Calculated properties

r2SCAN run on Tb3ReO7 in Amm2, No. 38, temp. 300 K finished: cubic anharmonic force as a percentage of the harmonic force at classical thermal displacements = 16, % of heat-carrying phonon scattering from 4ph processes = 12, coherences' conductivity κ_C as a percentage of total lattice thermal conductivity = 18
r2SCAN+rVV10 run on cubic lithium iodide (110) on top of tetragonal InGaAs2(100) [zincblende (110)] finished: work of separation W_sep = 0.630 J/m^2, minimum interfacial distance = 2.93 Å, dipole potential step across the interface = -0.280 eV
PBEsol+DMFT at 600 K with a fixed double counting, paramagnetic run on C54 TiGe2 in Fddd finished: DMFT gap in the paramagnetic phase = 0.0 eV, DMFT mass enhancement = 1.14, Sommerfeld coefficient γ per formula unit from DMFT = 3.0 mJ/(mol K²), maximum instantaneous local moment along a single axis (DMFT) = 1.64 Bohr magnetons, largest long-time local moment (z component, paramagnetic DMFT) = 0.05 Bohr magnetons [observed: band gap = 0 eV (metallic, no gap)]
r2SCAN run on AuSb2Se in C2/m finished: maximum ρλ over the transport axes = 8.76 ×10⁻¹⁶ Ω m²
PBEsol run on Cs2NaAlBr3F3 in Fmm2 finished: volume = 26.4 Å3/atom
r2SCAN+rVV10 run on Tl4TeIF in P21/m finished: principal EFG component V_zz at the Te site = 4.22 ×10²¹ V/m², EFG asymmetry parameter η at the Te site = 0.31, principal EFG component V_zz at the I site = 5.26 ×10²¹ V/m², EFG asymmetry parameter η at the I site = 0.87, unsigned quadrupole coupling constant (QCC) of I = 87.4 MHz, highest ν_NQR(I) = 23.6 MHz
r2SCAN run on Zr4CuN2 in Cmcm finished: modulus of rigidity (G) = 104 GPa, E = 261 GPa, Poisson's ratio = 0.26, volumetric mass density = 7.08 g/cc, bulk modulus (K) = 180 GPa, universal anisotropy = 0.10
r2SCAN, from the optical spectrum run on Mg8Ti4O7N5 in C2/m, No. 12 finished: ω_p,intra = 3.02 eV
r2SCAN+rVV10 run on trigonal ditantalum nitride (0001) on top of trigonal BaMg2Sb2(0001) finished: minimum interfacial distance = 2.77 Å, dipole potential step across the interface = 1.70 eV
r2SCAN run on ScTiCu4ZnAl in P4/mmm, No. 123 finished: plasma energy = 4.15 eV, root-mean-square Fermi velocity = 5.19 ×10⁵ m/s, bulk resistivity × electron mean free path = 15.6 ×10⁻¹⁶ Ω m², ħω_p,min = 4.10 eV, Drude plasma energy (maximum over directions) = 4.24 eV, best-axis ρλ = 15.6 ×10⁻¹⁶ Ω m²
LDA run on SnSe2 in Pa-3, No. 205 (remark: doubtful) finished: DOS near E_F (about ±0.4 eV) = 0.423 states/eV per atom
r2SCAN+rVV10 run on amorphous IGO (Ga:In = 64:36) (remark: a learned potential made the glass; this method failed its lab check; its conductivities tend to be low) finished: AF thermal conductivity at room temperature = 0.814 W/m·K, thermal diffusivity α at room temperature = 0.322 mm²/s
PBEsol ΔSCF, scaled to measurement run on CaAl2O4 in P4_122, No. 91 finished: estimated energy of the first Ce³⁺ 4f–5d absorption band = 2.57 eV
r2SCAN run on RhCuGe in P4/nmm, No. 129 finished: bulk modulus K = 187 GPa
LDA run on HfZrTiRuN4 in P2/m, No. 10, (1,1) superlattice finished: DOS near E_F (about ±0.4 eV) = 0.619 states/eV per atom
r2SCAN run on CaGeO3 in C2/c, No. 15 finished: m*_h (12° off [101]) = 2.7 m_e, b-axis hole mass m_h,b = 3.7 m_e, m*_h (7° off [10−1]) = 3.9 m_e